| Compound | Space group | Functional | Result | measured |
|---|---|---|---|---|
| pyrite FeS<sub>2</sub> | - | PET-OMAD-S (machine-learned potential) | lowest Γ-point phonon frequency excluding acoustic modes (imaginary reported as negative) 199.8 cm-1; average linear CTE at room temperature 8.553 ppm/K; thermodynamic Grüneisen parameter γ<sub>th</sub> at room temperature 1.593; constant-pressure heat capacity (Cp) at room temperature 62.04 J/(mol K); absolute entropy at 298.15 K 52.65 J/(mol K) | linear thermal expansion coefficient = 9.08 10⁻⁶/K (pyrite, 313 K), Grüneisen parameter = 1.47 (derived from expansion, compressibility and heat capacity), heat capacity = 62.2 J/(mol K) (pyrite, 298 K), standard entropy = 52.93 J/(mol K) (pyrite, 298.15 K) |
| Cd<sub>2</sub>ZnS<sub>3</sub> | Imm2 | GGA-PBEsol | lowest Γ-point phonon frequency excluding acoustic modes (imaginary reported as negative) 54.19 cm-1; average linear CTE at room temperature 4.908 ppm/K; thermodynamic Grüneisen parameter γ<sub>th</sub> at room temperature 0.588; constant-pressure heat capacity (Cp) at room temperature 138.00 J/(mol K); absolute entropy at 298.15 K 204.48 J/(mol K) | - |
| Na2O | Fm-3m | DFT-LDA | lowest Γ-point phonon frequency excluding acoustic modes (imaginary reported as negative) 253.0 cm-1; average linear CTE at room temperature 23.37 ppm/K; thermodynamic Grüneisen parameter γ<sub>th</sub> at room temperature 1.474; constant-pressure heat capacity (Cp) at room temperature 67.89 J/(mol K); absolute entropy at 298.15 K 70.86 J/(mol K) | heat capacity = 68.2 J/(mol K) (C1 type, 298 K), standard entropy = 75.1 J/(mol K) (298 K) |
| InAl<sub>3</sub>P<sub>4</sub> | P-4m2 | GGA-PBEsol | lowest Γ-point phonon frequency excluding acoustic modes (imaginary reported as negative) 75.95 cm-1; average linear CTE at room temperature 3.305 ppm/K; thermodynamic Grüneisen parameter γ<sub>th</sub> at room temperature 0.496; constant-pressure heat capacity (Cp) at room temperature 169.68 J/(mol K); absolute entropy at 298.15 K 191.76 J/(mol K) | - |
| LiHgP | F-43m | PET-OMAD-S (machine-learned potential) | lowest Γ-point phonon frequency excluding acoustic modes (imaginary reported as negative) 158.2 cm-1; average linear CTE at room temperature 22.28 ppm/K; thermodynamic Grüneisen parameter γ<sub>th</sub> at room temperature 1.949; constant-pressure heat capacity (Cp) at room temperature 71.61 J/(mol K); absolute entropy at 298.15 K 104.85 J/(mol K) | - |
| BaAgBi | P6<sub>3</sub>/mmc | PET-OMAD-S (machine-learned potential) | lowest Γ-point phonon frequency excluding acoustic modes (imaginary reported as negative) 28.27 cm-1; average linear CTE at room temperature 23.50 ppm/K; in-plane (⊥ c) coefficient of linear thermal expansion at room temperature 12.22 ppm/K; linear thermal expansivity along c at room temperature 46.05 ppm/K; thermodynamic Grüneisen parameter γ<sub>th</sub> at room temperature 1.815; constant-pressure heat capacity (Cp) at room temperature 76.71 J/(mol K) | - |
| MoP | P-6m2 | PET-OMAD-S (machine-learned potential) | lowest Γ-point phonon frequency excluding acoustic modes (imaginary reported as negative) 394.7 cm-1; average linear CTE at room temperature 6.388 ppm/K; in-plane (⊥ c) coefficient of linear thermal expansion at room temperature 8.632 ppm/K; linear thermal expansivity along c at room temperature 1.901 ppm/K; thermodynamic Grüneisen parameter γ<sub>th</sub> at room temperature 1.621; constant-pressure heat capacity (Cp) at room temperature 42.66 J/(mol K) | - |
| ScAuO<sub>2</sub> | P6<sub>3</sub>/mmc | GGA-PBEsol | lowest Γ-point phonon frequency excluding acoustic modes (imaginary reported as negative) 50.02 cm-1; average linear CTE at room temperature 4.662 ppm/K; in-plane (⊥ c) coefficient of linear thermal expansion at room temperature 8.855 ppm/K; linear thermal expansivity along c at room temperature -3.725 ppm/K; thermodynamic Grüneisen parameter γ<sub>th</sub> at room temperature 0.805; constant-pressure heat capacity (Cp) at room temperature 80.52 J/(mol K) | - |
| LaAgSb<sub>2</sub> | P4/nmm | GGA-PBEsol | lowest Γ-point phonon frequency excluding acoustic modes (imaginary reported as negative) 54.46 cm-1; average linear CTE at room temperature 13.64 ppm/K; thermodynamic Grüneisen parameter γ<sub>th</sub> at room temperature 1.763; constant-pressure heat capacity (Cp) at room temperature 100.40 J/(mol K); absolute entropy at 298.15 K 176.56 J/(mol K) | linear thermal expansion coefficient = 15 10⁻⁶/K (single crystal, 300 K, capacitive dilatometry of Bud'ko et al.) |
| Li<sub>2</sub>ZnGe | F-43m | GGA-PBEsol | lowest Γ-point phonon frequency excluding acoustic modes (imaginary reported as negative) 169.9 cm-1; average linear CTE at room temperature 23.97 ppm/K; thermodynamic Grüneisen parameter γ<sub>th</sub> at room temperature 1.508; constant-pressure heat capacity (Cp) at room temperature 91.56 J/(mol K); absolute entropy at 298.15 K 110.04 J/(mol K) | - |
| HgCdTe<sub>2</sub> | P-4m2 | GGA-PBEsol | lowest Γ-point phonon frequency excluding acoustic modes (imaginary reported as negative) 25.57 cm-1; thermodynamic Grüneisen parameter γ<sub>th</sub> at room temperature 0.573; constant-pressure heat capacity (Cp) at room temperature 98.00 J/(mol K); absolute entropy at 298.15 K 201.56 J/(mol K) | - |
| CaCu5-type YCu<sub>5</sub> | - | PET-OMAD-S (machine-learned potential) | lowest Γ-point phonon frequency excluding acoustic modes (imaginary reported as negative) 39.71 cm-1; average linear CTE at room temperature 12.62 ppm/K; thermodynamic Grüneisen parameter γ<sub>th</sub> at room temperature 1.548; constant-pressure heat capacity (Cp) at room temperature 144.90 J/(mol K); absolute entropy at 298.15 K 213.72 J/(mol K) | - |
| LiBeP | P4/nmm | GGA-PBEsol | lowest Γ-point phonon frequency excluding acoustic modes (imaginary reported as negative) 196.5 cm-1; average linear CTE at room temperature 17.08 ppm/K; in-plane (⊥ c) coefficient of linear thermal expansion at room temperature 16.06 ppm/K; linear thermal expansivity along c at room temperature 19.14 ppm/K; thermodynamic Grüneisen parameter γ<sub>th</sub> at room temperature 1.266; constant-pressure heat capacity (Cp) at room temperature 60.75 J/(mol K) | - |
| YTaSe4 | P2/c | PET-OMAD-S (machine-learned potential) | lowest Γ-point phonon frequency excluding acoustic modes (imaginary reported as negative) 49.37 cm-1; average linear CTE at room temperature 9.538 ppm/K; thermodynamic Grüneisen parameter γ<sub>th</sub> at room temperature 1.112; constant-pressure heat capacity (Cp) at room temperature 144.66 J/(mol K); absolute entropy at 298.15 K 232.86 J/(mol K) | - |
| TaWN | P4/nmm | GGA-PBEsol | lowest Γ-point phonon frequency excluding acoustic modes (imaginary reported as negative) 110.6 cm-1; average linear CTE at room temperature 4.942 ppm/K; thermodynamic Grüneisen parameter γ<sub>th</sub> at room temperature 1.821; constant-pressure heat capacity (Cp) at room temperature 62.76 J/(mol K); absolute entropy at 298.15 K 73.38 J/(mol K) | - |
| CdZnO<sub>2</sub> | P-4m2 | PET-OMAD-S (machine-learned potential) | lowest Γ-point phonon frequency excluding acoustic modes (imaginary reported as negative) 93.85 cm-1; average linear CTE at room temperature 3.060 ppm/K; thermodynamic Grüneisen parameter γ<sub>th</sub> at room temperature 0.444; constant-pressure heat capacity (Cp) at room temperature 83.48 J/(mol K); absolute entropy at 298.15 K 105.20 J/(mol K) | - |
| SrAs | P-62m | PET-OMAD-S (machine-learned potential) | lowest Γ-point phonon frequency excluding acoustic modes (imaginary reported as negative) 85.80 cm-1; average linear CTE at room temperature 15.71 ppm/K; thermodynamic Grüneisen parameter γ<sub>th</sub> at room temperature 1.428; constant-pressure heat capacity (Cp) at room temperature 49.34 J/(mol K); absolute entropy at 298.15 K 80.94 J/(mol K) | - |
| HfZr<sub>2</sub>N<sub>3</sub> | I4/mmm | PET-OMAD-S (machine-learned potential) | lowest Γ-point phonon frequency excluding acoustic modes (imaginary reported as negative) 136.7 cm-1; average linear CTE at room temperature 6.710 ppm/K; thermodynamic Grüneisen parameter γ<sub>th</sub> at room temperature 1.834; constant-pressure heat capacity (Cp) at room temperature 118.50 J/(mol K); absolute entropy at 298.15 K 121.38 J/(mol K) | - |
| cubic LuH<sub>2</sub> | - | PET-OMAD-S (machine-learned potential) | lowest Γ-point phonon frequency excluding acoustic modes (imaginary reported as negative) 995.5 cm-1; average linear CTE at room temperature -0.115 ppm/K; thermodynamic Grüneisen parameter γ<sub>th</sub> at room temperature -0.023; constant-pressure heat capacity (Cp) at room temperature 30.72 J/(mol K); absolute entropy at 298.15 K 40.02 J/(mol K) | - |
| GaBP<sub>2</sub> | P-4m2 | GGA-PBEsol | lowest Γ-point phonon frequency excluding acoustic modes (imaginary reported as negative) 162.7 cm-1; average linear CTE at room temperature 4.239 ppm/K; in-plane (⊥ c) coefficient of linear thermal expansion at room temperature 3.962 ppm/K; linear thermal expansivity along c at room temperature 4.795 ppm/K; thermodynamic Grüneisen parameter γ<sub>th</sub> at room temperature 0.724; constant-pressure heat capacity (Cp) at room temperature 76.64 J/(mol K) | - |
| K<sub>4</sub>HgP<sub>2</sub> | R-3m | GGA-PBEsol | lowest Γ-point phonon frequency excluding acoustic modes (imaginary reported as negative) 52.20 cm-1; average linear CTE at room temperature 26.74 ppm/K; in-plane (⊥ c) coefficient of linear thermal expansion at room temperature 35.28 ppm/K; linear thermal expansivity along c at room temperature 9.653 ppm/K; thermodynamic Grüneisen parameter γ<sub>th</sub> at room temperature 1.254; constant-pressure heat capacity (Cp) at room temperature 173.25 J/(mol K) | - |
| CdS | P6<sub>3</sub>/mmc | PET-OMAD-S (machine-learned potential) | lowest Γ-point phonon frequency excluding acoustic modes (imaginary reported as negative) 61.50 cm-1; average linear CTE at room temperature 19.61 ppm/K; in-plane (⊥ c) coefficient of linear thermal expansion at room temperature 15.42 ppm/K; linear thermal expansivity along c at room temperature 27.99 ppm/K; thermodynamic Grüneisen parameter γ<sub>th</sub> at room temperature 2.310; constant-pressure heat capacity (Cp) at room temperature 49.54 J/(mol K) | CdS (P63mc): linear thermal expansion coefficient = 4.1 10⁻⁶/K (along c, 300 K), heat capacity = 48.7 J/(mol K) (298 K); CdS (wurtzite, P63mc): linear thermal expansion coefficient = 4 10⁻⁶/K, linear thermal expansion coefficient = 4 10⁻⁶/K (in the basal plane, 300 K), Grüneisen parameter = -0.8 (low-temperature limit, from thermal expansion) |
| GaN | - | PET-OMAD-S (machine-learned potential) | lowest Γ-point phonon frequency excluding acoustic modes (imaginary reported as negative) 132.5 cm-1; average linear CTE at room temperature 4.389 ppm/K; in-plane (⊥ c) coefficient of linear thermal expansion at room temperature 3.838 ppm/K; linear thermal expansivity along c at room temperature 5.489 ppm/K; thermodynamic Grüneisen parameter γ<sub>th</sub> at room temperature 0.913; constant-pressure heat capacity (Cp) at room temperature 35.98 J/(mol K) | linear thermal expansion coefficient = 5.59 10⁻⁶/K (hexagonal, used for in-plane mismatch), linear thermal expansion coefficient = 5.59 10⁻⁶/K (hexagonal, in the basal plane), linear thermal expansion coefficient = 3.17 10⁻⁶/K (along c, 300 K), heat capacity = 35.3 J/(mol K) (wurtzite, 300 K) |
| BeHgS<sub>2</sub> | P-4m2 | GGA-PBEsol | lowest Γ-point phonon frequency excluding acoustic modes (imaginary reported as negative) 66.15 cm-1; average linear CTE at room temperature 6.302 ppm/K; thermodynamic Grüneisen parameter γ<sub>th</sub> at room temperature 0.771; constant-pressure heat capacity (Cp) at room temperature 85.60 J/(mol K); absolute entropy at 298.15 K 116.84 J/(mol K) | - |
| MoSb | P-6m2 | GGA-PBEsol | lowest Γ-point phonon frequency excluding acoustic modes (imaginary reported as negative) 236.0 cm-1; average linear CTE at room temperature 5.606 ppm/K; thermodynamic Grüneisen parameter γ<sub>th</sub> at room temperature 1.223; constant-pressure heat capacity (Cp) at room temperature 47.86 J/(mol K); absolute entropy at 298.15 K 65.02 J/(mol K) | - |
| CuAu-ordered Ga<sub>2</sub>PAs | - | PET-OMAD-S (machine-learned potential) | lowest Γ-point phonon frequency excluding acoustic modes (imaginary reported as negative) 83.08 cm-1; average linear CTE at room temperature 4.681 ppm/K; in-plane (⊥ c) coefficient of linear thermal expansion at room temperature 8.107 ppm/K; linear thermal expansivity along c at room temperature -2.171 ppm/K; thermodynamic Grüneisen parameter γ<sub>th</sub> at room temperature 0.568; constant-pressure heat capacity (Cp) at room temperature 90.92 J/(mol K) | GaP0.5As0.5 (alloy, F-43m): linear thermal expansion coefficient = 5.91 10⁻⁶/K (lattice constant measurements) |
| IrF<sub>3</sub> | R-3c | GGA-PBEsol | lowest Γ-point phonon frequency excluding acoustic modes (imaginary reported as negative) 162.7 cm-1; average linear CTE at room temperature 10.82 ppm/K; thermodynamic Grüneisen parameter γ<sub>th</sub> at room temperature 0.752; constant-pressure heat capacity (Cp) at room temperature 80.32 J/(mol K); absolute entropy at 298.15 K 87.76 J/(mol K) | - |
| InAl3Sb4 | R3m | PET-OMAD-S (machine-learned potential) | lowest Γ-point phonon frequency excluding acoustic modes (imaginary reported as negative) 32.09 cm-1; average linear CTE at room temperature 3.351 ppm/K; thermodynamic Grüneisen parameter γ<sub>th</sub> at room temperature 0.385; constant-pressure heat capacity (Cp) at room temperature 185.60 J/(mol K); absolute entropy at 298.15 K 284.64 J/(mol K) | - |
| CaGaGeH | P3m1 | GGA-PBEsol | lowest Γ-point phonon frequency excluding acoustic modes (imaginary reported as negative) 149.3 cm-1; average linear CTE at room temperature 15.63 ppm/K; in-plane (⊥ c) coefficient of linear thermal expansion at room temperature 11.26 ppm/K; linear thermal expansivity along c at room temperature 24.37 ppm/K; thermodynamic Grüneisen parameter γ<sub>th</sub> at room temperature 1.276; constant-pressure heat capacity (Cp) at room temperature 79.00 J/(mol K) | - |
| CaCl2-type CaBr<sub>2</sub> | Pnnm | GGA-PBEsol | lowest Γ-point phonon frequency excluding acoustic modes (imaginary reported as negative) 37.53 cm-1; average linear CTE at room temperature 21.90 ppm/K; thermodynamic Grüneisen parameter γ<sub>th</sub> at room temperature 1.139; constant-pressure heat capacity (Cp) at room temperature 74.10 J/(mol K); absolute entropy at 298.15 K 135.69 J/(mol K) | heat capacity = 75.1 J/(mol K) (298 K), standard entropy = 130 J/(mol K) |
| K<sub>2</sub>PdBr<sub>4</sub> | P4/mmm | PET-OMAD-S (machine-learned potential) | lowest Γ-point phonon frequency excluding acoustic modes (imaginary reported as negative) 47.70 cm-1; average linear CTE at room temperature 48.86 ppm/K; in-plane (⊥ c) coefficient of linear thermal expansion at room temperature 40.64 ppm/K; linear thermal expansivity along c at room temperature 65.30 ppm/K; thermodynamic Grüneisen parameter γ<sub>th</sub> at room temperature 1.402; constant-pressure heat capacity (Cp) at room temperature 180.25 J/(mol K) | - |
| Cr3Si-type Nb<sub>3</sub>Sb | - | GGA-PBEsol | lowest Γ-point phonon frequency excluding acoustic modes (imaginary reported as negative) 113.2 cm-1; average linear CTE at room temperature 6.924 ppm/K; thermodynamic Grüneisen parameter γ<sub>th</sub> at room temperature 1.771; constant-pressure heat capacity (Cp) at room temperature 96.56 J/(mol K); absolute entropy at 298.15 K 126.60 J/(mol K) | Nb0.75Sb0.25 (alloy, Pm-3n): heat capacity = 24.45 J/(mol K) (300 K, heat-pulse calorimetry) |